DFT results

Task: estimate the DD-r²SCANH result for Ca₂Sn₃O₈ in C2/m, No. 12.
Answer: computed smallest direct gap 6.061 eV

Task: estimate the DFT (r2SCAN) result for CsBiNb₂O₇ in Pmc2₁, No. 26.
Answer: mean phonon frequency ⟨ω⟩ for Cs atoms 63 cm-1, mean phonon frequency ⟨ω⟩ for Bi atoms 97 cm-1, mean phonon frequency ⟨ω⟩ for Nb atoms 254 cm-1 and mean phonon frequency ⟨ω⟩ for O atoms 403 cm-1

Task: estimate the hybrid DFT (HSE06) result for BaSrAuO₃ in C2/m, No. 12.
Answer: computed minimum direct energy gap 0.75 eV

Task: estimate the DD-r²SCANH with spin-orbit coupling result for Ca₃MoO₆ in R3̄, No. 148.
Answer: difference between the lowest direct and fundamental band gaps (E_dir − Eg) in DD-r2SCANH 0.00 eV

Q: What does PBE0 give for H₂CuSe₂O₆ in P2₁/c, No. 14 (remark: not the ground state)?
A: The computed occupied-unoccupied gap is 4.396 eV and the largest local magnetic moment (spin contribution) is 0.774 Bohr magnetons.

Q: What does DFT (r2SCAN) give for Y₃Ta₂N₅O₂ in I4/mmm, No. 139 (cell parameters taken from La₃Ta₂N₅O₂)?
A: The hole effective mass (harmonic mean over directions) is 0.832 m0.

Task: estimate the DFT (r2SCAN) result for the complex formed by beryllium incorporated on the gallium sublattice and the gallium vacancy in cubic GaSb (remark: Be_Ga–v_Ga can rearrange into a lower defect; at or just beyond a band edge in HSE06).
Answer: ε(3−/4−) − Ev 0.61 eV

Q: What does r²SCAN+rVV10 give for Ag₃VSe₂S₂ in Cmm2, No. 35?
A: The mean onsite force constant of the silver atoms is 75 N/m, the mean onsite force constant of the vanadium atoms is 265 N/m, the mean onsite force constant of the selenium atoms is 133 N/m and the mean onsite force constant of the sulfur atoms is 150 N/m.

Task: estimate the hybrid DFT (HSE06) result for α-NiMoO₄.
Answer: computed band-gap energy 4.07 eV
In the lab, it shows a band gap of 2.35 eV (monoclinic alpha-NiMoO4, powder, UV-Vis absorption).

Task: estimate the DFT (r2SCAN) result for ordered Cd₀.₈Zn₀.₂S in R3m, No. 160.
Answer: Cd 4d orbital occupancy per atom 10, cadmium 4d band centre (filled states only, valence band top at zero) -7.61 eV, Zn 3d orbital occupancy per atom 10, zinc 3d band centre (filled states only, valence band top at zero) -6.07 eV, S 3p orbital occupancy per atom 5.2 and sulfur 3p band centre (filled states only, valence band top at zero) -2.11 eV

Q: What does r²SCAN+rVV10 give for RbNpCl₂F₆ in Immm, No. 71?
A: The Js is 0.097 T.

Q: What does DFT (r2SCAN) give for Ca₂Pt₅AuAl₄ in Cmmm, No. 65?
A: The E_form is -1.03 eV/atom.

Q: What does DFT (r2SCAN) give for tin-119 Mössbauer spectra of Sc₂CoSn₂ in I4₁/amd, No. 141?
A: The Sn isomer shift δ (vs. CaSnO₃ or SnO₂) is 1.73 mm/s, the quadrupole splitting ΔEQ of Sn is 1.28 mm/s, the Vzz at the Sn nucleus is -15.1 ×10²¹ V/m² and the EFG asymmetry parameter η at the Sn site is 0.33.

Task: estimate the DFT (r2SCAN) result for a (010)-oriented SrNd₂Ga₂O₇ surface in Cc, No. 9.
Answer: specific surface energy 1.32 J m⁻²

Task: estimate the r²SCAN with HSE06 band edges result for B on N's site in wurtzite AlN in P63mc.
Answer: ε(1−/2−) − Ev 3.83 eV and Ec − ε(1−/2−) 1.76 eV

Task: estimate the DFT (PBEsol) result for GaAl₄P₂As₃ in I4̄m2, No. 119.
Answer: frequency of the lowest Γ-point optical mode (negative values denote imaginary frequencies) 71.71 cm-1, direction-averaged optical dielectric constant 9.524 and directionally averaged long-wavelength refractive index 3.086

Task: estimate the r²SCAN+SOC result for a (110)-oriented ordered W₀.₅Mo₀.₅Ge₂ surface in P4/mmm, No. 123 (film thickness 4.7 Å).
Answer: DOS near EF (about ±0.2 eV) 0.649 states/eV per atom

Task: estimate the DFT (r2SCAN) result for a (001)-oriented NbPtAu surface in Cmcm, No. 63 (film thickness 6.9 Å).
Answer: mean nearest-neighbor separation 2.771 angstrom, film thickness measured between the outermost atomic centers 5.261 angstrom and minimum interatomic distance 2.731 angstrom

Task: estimate the r²SCAN+rVV10 result for C₇H₄BrF₂NO in P2₁2₁2₁, No. 19.
Answer: N quadrupolar coupling magnitude 3.58 MHz, highest nuclear quadrupole resonance frequency of nitrogen 3.18 MHz, Vzz at the Br nucleus 76.6 ×10²¹ V/m², EFG asymmetry parameter η at the Br site 0.11, Br quadrupolar coupling magnitude 571 MHz and highest nuclear quadrupole resonance frequency of bromine 286 MHz

Q: What does r²SCAN+rVV10 give for Tl₂USnS₄ in P2/m, No. 10?
A: The magnetic moment per atom is 0.00 μ_B/atom.

Q: What does DFT (r2SCAN) give for a (010)-oriented MnNi₅ surface in Cmmm, No. 65 (film thickness 20.9 Å)?
A: The DOS near EF (about ±0.2 eV) is 0.738 states/eV per atom, the spin polarization near EF is -63.75 % and the largest local magnetic moment (spin contribution) is 3.612 Bohr magnetons.

Task: estimate the DFT (r2SCAN) result for Mg₄Ag₃Ga₂ in C2/m, No. 12.
Answer: ħω_p 6.21 eV, RMS Fermi velocity 10.3 ×10⁵ m/s, ρλ 13.8 ×10⁻¹⁶ Ω m², min. plasma freq. 5.51 eV, maximum Drude plasma frequency 6.60 eV and product of resistivity and electron mean free path along the most favourable axis 12.3 ×10⁻¹⁶ Ω m²

Task: estimate the DFT (r2SCAN) result for SrZnB₂O₅ in C2, No. 5 (remark: signs depend on the cell's orientation).
Answer: piezoelectric charge constant (d14) -3.4 pC/N, piezoelectric charge constant (d16) 1.0 pC/N, piezoelectric charge constant (d21) -1.5 pC/N, piezoelectric charge constant (d22) -5.1 pC/N, piezoelectric charge constant (d23) 4.3 pC/N and piezoelectric charge constant (d25) -4.2 pC/N

Q: What does DFT (r2SCAN) give for zircon-type ScVO₄?
A: The (s11 + s12) at T = 0 K is 3.63 1/TPa, the compliance coefficient S13 (0 K) is -1.30 1/TPa and the compliance coefficient S33 (0 K) is 4.22 1/TPa.

Q: What does r²SCAN+rVV10 shifted to the HSE06 gap give for CsPuSe2 in R-3m?
A: The no(589 nm) is 2.61 and the index of refraction along c at a wavelength of 589 nm is 2.24.

Q: What does PBEsol, at the ground state's structure give for BaY2AlO4N in I4/mcm?
A: The estimated energy separation from the Ce³⁺ 5d state to the conduction band minimum is 0.73 eV.

Task: estimate the DFT (r2SCAN) result for a-W₅₂Si₉B₂₀P₁₉ (remark: a learned potential made the glass).
Answer: volumetric mass density 12.977 g/cc, mean coordination number 10.159, average nearest-neighbor bond length 2.621 angstrom and ΔEf 0.066 eV/atom

Q: What does r²SCAN+rVV10 with HSE06 band edges give for Ag₂MoO₄(110) [Fd3̄m] with a NiSb₂(010) [Pnnm] overlayer (remark: this method failed a lab check: a barrier's change between two metals on one substrate)?
A: The electron Schottky barrier is 1.78 eV and the hole Schottky barrier is 1.72 eV.

Q: What does DFT (r2SCAN) give for the (10-10) surface of LaF3 in P-3c1 (ending in F over LaF, F and F, from the bulk band edges)?
A: The valence band maximum below the vacuum level is 8.11 eV.
Experimentally, LaF3 (P-3c1) has a surface ionisation energy of 11.7 eV (film, ultraviolet photoemission threshold).

Q: What does PET-MAD-S 1.6 (machine-learned potential) give for the neutral sulfur vacancy (site 2 of 3) in WMo₃S₃Te₅ in Pm, No. 6 (24 atoms per supercell, pure elements as reference) (remark: doubtful: it includes the strain energy of another functional's geometry)?
A: The E_form is 3.22 eV.

Task: estimate the DFT (r2SCAN) result for Rb₃Ta(O₂)₄ in I4̄2m, No. 121.
Answer: max. polar LO freq. 885 cm-1

Q: What does DFT (r2SCAN) give for ScNi₂Zn₃ in P6/mmm, No. 191 (remark: metallic, and in good metals electrons carry most of the heat)?
A: The Pugh's ductility index (B/G) is 2.22, the longitudinal acoustic velocity is 5.42 km/s, the transverse wave speed cT is 2.87 km/s, the mean sound velocity vm is 3.21 km/s, the T_Debye is 395 K and the κL,min is 1.1 W/(m·K).